Values from experiment

EuSe (Fm-3m, 8 atoms per cell) by measurement -> volume of the conventional unit cell 237.2 Å³